* monoclinic VBa2RbF8 [P2/m]: r²SCAN+U volume 18 Å³ per atom
* Sb2Se2Te [R3m], +1.2% uniaxial strain along [1-100]: SevenNet-l3i5+D3(BJ) (machine-learned potential) volume 28 Å³ per atom [observed: unstrained Sb2Se2Te (R3m): volume 28.79 Å³/atom (diffraction)]
* monoclinic AlNi3Cr8 [C2/m]: r²SCAN volume 12 Å³ per atom
* Hf2Ti3CN4 [I4mm], -2% biaxial strain in the (110) plane: CHGNet 0.3.0 (machine-learned potential) volume 10 Å³ per atom
* Ti2MnFe [P4/mmm]: r²SCAN volume 13 Å³ per atom
* monoclinic CoY5 [C2/m]: r²SCAN volume 29 Å³ per atom
* AgSbTe2 [P-3m1]: r²SCAN+rVV10 volume 30 Å³ per atom [observed: AgSbTe2 (P4/mmm): volume 27.91 Å³/atom (293 K, diffraction)]
* trigonal WReTe4 [P-3m1], 2/2 superlattice: rev-vdW-DF2 volume 26 Å³ per atom